Simulation summary

[r2SCAN] Fe7Al2 (P-3m1): d(log moment)/d(log volume) = 0.68, inverse volume compressibility = 156 GPa
[vdW-DF-C09] TiIr (Cmmm): min. optical phonon freq. at Γ (imag. as negative) = 96.41 1/cm
[PBEsol] Cu2STe (I-42d), neutral S vacancy, 32-atom cell, from the pure elements: formation energy E_f = 1.77 eV
[MACE-MPA-0 (machine-learned potential)] CsKOsO4 (I-4): elastic stiffness c44 = 1.28 GPa, Poisson's ratio from the Hill-averaged bulk and shear moduli = 0.415, isotropic aggregate V_P = 2.454 km s⁻¹, transverse acoustic velocity v_T in polycrystalline form = 0.937 km s⁻¹, Debye temperature (elastic) = 105.8 K
[r2SCAN+D3(BJ)-ATM] Li2O (Fm-3m): volume per atom = 7.8 Å³/atom [measured: volume = 8.23 Å³/atom (diffraction)]
[MACE-MPA-0+D3(BJ) (machine-learned potential)] Zn6SeTe5 (R3): formation enthalpy = -0.43 eV/atom
[r2SCAN] Sc2ZnAl5 (Pbam): Im ε_inter at ħω = 3 eV = 16, Im ε_inter at ħω = 5 eV = 12
[r2SCAN] Ti4NbCo (P4/mmm): local magnetic moment on Co = 1.20 μB
[r2SCAN] Ru2As3 (C2/m): minimum ruthenium–arsenic bond distance d_min = 2.41 Å
[r2SCAN] MgTa2Pd9 (P4/mmm): electric field gradient V_zz at Mg = 0.18 ×10²¹ V/m², asymmetry parameter of the electric field gradient at Mg = 0.00, absolute value of the nuclear quadrupole coupling constant of magnesium = 0.881 MHz, frequency of the uppermost Mg NQR line = 0.264 MHz
[r2SCAN+rVV10] amorphous SiO2–Y2O3–P2O5 (79.5 mol% SiO2, 13.9 mol% Y2O3, 6.6 mol% P2O5) (remark: a learned potential made the glass; this method failed its lab check; its conductivities tend to be low): harmonic (Allen-Feldman) thermal conductivity at 100 K = 0.394 W/m-K, harmonic (Allen-Feldman) thermal conductivity at 150 K = 0.523 W/m-K, harmonic (Allen-Feldman) thermal conductivity at 200 K = 0.610 W/m-K, harmonic (Allen-Feldman) thermal conductivity at 250 K = 0.672 W/m-K, harmonic (Allen-Feldman) thermal conductivity at 400 K = 0.786 W/m-K, harmonic (Allen-Feldman) thermal conductivity at 500 K = 0.828 W/m-K
[HSE06] CaY2S4 (Pnma), substitutional lanthanum impurity at the calcium site (remark: further charges may be stable): ε(0/+1) − E_v = 2.43 eV, E_c − ε(0/+1) = 0.03 eV
[rVV10] C26H28N4O2 (P2_1/c): cell parameter a = 6.084 Å, c lattice constant = 11.44 Å, calculated density = 1.338 g/cm³, mean nearest-neighbour (NN) spacing = 1.145 Å, β (conventional cell) = 111.9 deg, shortest O nearest-neighbour distance = 1.250 Å [measured: a = 6.186 Å (single crystal, 243 K, single-crystal X-ray diffraction, on the paper's own axes)]
[r2SCAN+rVV10] Li2W4O8I3Br7 (P-1): bulk modulus B_0 = 37 GPa
[LDA] CdSr2MnO5 (Immm) (remark: not the ground state): volume per atom = 12.8 Å³/atom
[r2SCAN] CuScSnS3 (Cmc2_1): shear modulus of elasticity = 31.5 GPa, E = 76.7 GPa, Poisson ratio (ν) = 0.22, calculated density = 4.39 g/cm³, inverse volume compressibility = 44.3 GPa, universal anisotropic index = 0.72
[r2SCAN with spin–orbit coupling] BaRh2B2 (I4/mmm) (remark: The undoped crystal's own electrons and holes change the coefficient by 10 μV/K or more up to 10²¹ per cm³ at 300 K, up to 10²¹ at 600 K and up to 10²¹ at 900 K, and the second set's often at heavier doping and lower temperature too. Those values hang on the overlap, and on giving electrons and holes the same relaxation time. r2SCAN can close a real gap): S (undoped, 300 K) = 14 μV K⁻¹, S (undoped, 600 K) = 18 μV K⁻¹, S (undoped, 900 K) = 16 μV K⁻¹
[r2SCAN+rVV10] Mo3Sb (Pm-3n): total magnetic moment per atom = 0.00 μ_B/atom
[r2SCAN+rVV10] BaSc2Sb2O (P4/mmm): average interband ε₂ between 800 and 2500 nm = 8.1
[PBEsol] Mn3CoMoGe3 (P6_322): volume per atom = 13.8 Å³/atom
[r2SCAN] NaSr3NbO6 (R-3c): absolute value of the nuclear quadrupole coupling constant of strontium = 40.9 MHz, frequency of the uppermost Sr NQR line = 6.82 MHz, electric field gradient V_zz at Nb = 0.78 ×10²¹ V/m², asymmetry parameter of the electric field gradient at Nb = 0.00, absolute value of the nuclear quadrupole coupling constant of niobium = 6.07 MHz, frequency of the uppermost Nb NQR line = 1.01 MHz
[HSE06] CsRb3Gd4S8 (R-3m): total magnetic moment per atom = 1.75 μ_B/atom
[r2SCAN+U] rhombohedral ferric sulfate, (01-12) slab, half a plane of O termination above O: sphere-integrated magnetisation of the outermost iron atoms = 3.92 μB
[r2SCAN] B2 TmZn, (111) slab, Zn termination above Tm: WF = 3.81 eV